Task: estimate the r²SCAN+rVV10 result for SiCl2 (Pnma).
Answer: 44 component of the elastic stiffness tensor in Voigt notation 5.9 GPa, 55 component of the elastic stiffness tensor in Voigt notation 2.0 GPa and 66 component of the elastic stiffness tensor in Voigt notation 9.5 GPa

Q: What does r2SCAN give for LaPd2Zn (R-3m)?
A: The 11 component of the elastic stiffness tensor in Voigt notation is 138 GPa, the 12 component of the elastic stiffness tensor in Voigt notation is 73.7 GPa, the 13 component of the elastic stiffness tensor in Voigt notation is 64.4 GPa, the 33 component of the elastic stiffness tensor in Voigt notation is 116 GPa, the 44 component of the elastic stiffness tensor in Voigt notation is 26.1 GPa and the 14 component of the elastic stiffness tensor in Voigt notation is 4.6 GPa.

Task: estimate the r2SCAN result for MnRhGe (P-62m).
Answer: 11 component of the elastic stiffness tensor in Voigt notation 258 GPa, 12 component of the elastic stiffness tensor in Voigt notation 125 GPa, 13 component of the elastic stiffness tensor in Voigt notation 122 GPa, 33 component of the elastic stiffness tensor in Voigt notation 199 GPa and 44 component of the elastic stiffness tensor in Voigt notation 77.5 GPa

Task: estimate the r2SCAN result for LaPtSiN (P4/nmm).
Answer: 11 component of the elastic stiffness tensor in Voigt notation 206 GPa, 12 component of the elastic stiffness tensor in Voigt notation 104 GPa, 13 component of the elastic stiffness tensor in Voigt notation 122 GPa, 33 component of the elastic stiffness tensor in Voigt notation 318 GPa, 44 component of the elastic stiffness tensor in Voigt notation 80.9 GPa and 66 component of the elastic stiffness tensor in Voigt notation 39.8 GPa

Q: What does r2SCAN give for ScNiZn2 (Cmcm)?
A: The 44 component of the elastic stiffness tensor in Voigt notation is 47.7 GPa, the 55 component of the elastic stiffness tensor in Voigt notation is 75.0 GPa and the 66 component of the elastic stiffness tensor in Voigt notation is 31.1 GPa.

Q: What does r²SCAN+rVV10 give for Ge2SeS3 (Cm)?
A: The 46 component of the elastic stiffness tensor in Voigt notation is 2.2 GPa.

Task: estimate the r²SCAN+U result for MnAlF5 (Cmcm).
Answer: 11 component of the elastic stiffness tensor in Voigt notation 228 GPa, 12 component of the elastic stiffness tensor in Voigt notation 62.0 GPa, 13 component of the elastic stiffness tensor in Voigt notation 58.4 GPa, 22 component of the elastic stiffness tensor in Voigt notation 134 GPa, 23 component of the elastic stiffness tensor in Voigt notation 80.6 GPa and 33 component of the elastic stiffness tensor in Voigt notation 116 GPa

Task: estimate the r2SCAN result for GeRuSe (Pmn21).
Answer: 44 component of the elastic stiffness tensor in Voigt notation 125 GPa, 55 component of the elastic stiffness tensor in Voigt notation 65.9 GPa and 66 component of the elastic stiffness tensor in Voigt notation 112 GPa

Task: estimate the r²SCAN+rVV10 result for fcc krypton.
Answer: 11 component of the elastic stiffness tensor in Voigt notation 6.5 GPa, 12 component of the elastic stiffness tensor in Voigt notation 3.4 GPa and 44 component of the elastic stiffness tensor in Voigt notation 3.8 GPa
In the lab, it shows a C11 of 5.14 GPa (10 K, inelastic neutron scattering), a C12 of 2.84 GPa (fcc, 10 K) and a C44 of 2.68 GPa (10 K, inelastic neutron scattering).

Task: estimate the r2SCAN result for CaCuGa4 (Cmcm).
Answer: 11 component of the elastic stiffness tensor in Voigt notation 131 GPa, 12 component of the elastic stiffness tensor in Voigt notation 33.4 GPa, 13 component of the elastic stiffness tensor in Voigt notation 56.3 GPa, 22 component of the elastic stiffness tensor in Voigt notation 136 GPa, 23 component of the elastic stiffness tensor in Voigt notation 28.4 GPa and 33 component of the elastic stiffness tensor in Voigt notation 118 GPa

Q: What does r2SCAN give for Ir2GeSi (P21/c)?
A: The 11 component of the elastic stiffness tensor in Voigt notation is 220 GPa, the 12 component of the elastic stiffness tensor in Voigt notation is 174 GPa, the 13 component of the elastic stiffness tensor in Voigt notation is 156 GPa, the 22 component of the elastic stiffness tensor in Voigt notation is 354 GPa, the 23 component of the elastic stiffness tensor in Voigt notation is 143 GPa and the 33 component of the elastic stiffness tensor in Voigt notation is 434 GPa.

Q: What does r²SCAN+rVV10 give for Al2TeSe4 (I4/m)?
A: The 16 component of the elastic stiffness tensor in Voigt notation is -3.1 GPa.

Task: estimate the r²SCAN+rVV10 result for Ba2MgGa2As4 (C2/m).
Answer: 46 component of the elastic stiffness tensor in Voigt notation 8.3 GPa

Q: What does r2SCAN give for La2GeSi3 (Imm2)?
A: The 11 component of the elastic stiffness tensor in Voigt notation is 115 GPa, the 12 component of the elastic stiffness tensor in Voigt notation is 42.4 GPa, the 13 component of the elastic stiffness tensor in Voigt notation is 67.3 GPa, the 22 component of the elastic stiffness tensor in Voigt notation is 113 GPa, the 23 component of the elastic stiffness tensor in Voigt notation is 70.8 GPa and the 33 component of the elastic stiffness tensor in Voigt notation is 122 GPa.

Task: estimate the r2SCAN result for Sc5Sn (Cmmm).
Answer: 11 component of the elastic stiffness tensor in Voigt notation 97.6 GPa, 12 component of the elastic stiffness tensor in Voigt notation 48.8 GPa, 13 component of the elastic stiffness tensor in Voigt notation 49.7 GPa, 22 component of the elastic stiffness tensor in Voigt notation 101 GPa, 23 component of the elastic stiffness tensor in Voigt notation 46.8 GPa and 33 component of the elastic stiffness tensor in Voigt notation 93.2 GPa

Task: estimate the r2SCAN result for BaSc2O4 (Pnma).
Answer: 11 component of the elastic stiffness tensor in Voigt notation 240 GPa, 12 component of the elastic stiffness tensor in Voigt notation 73.4 GPa, 13 component of the elastic stiffness tensor in Voigt notation 109 GPa, 22 component of the elastic stiffness tensor in Voigt notation 303 GPa, 23 component of the elastic stiffness tensor in Voigt notation 93.8 GPa and 33 component of the elastic stiffness tensor in Voigt notation 226 GPa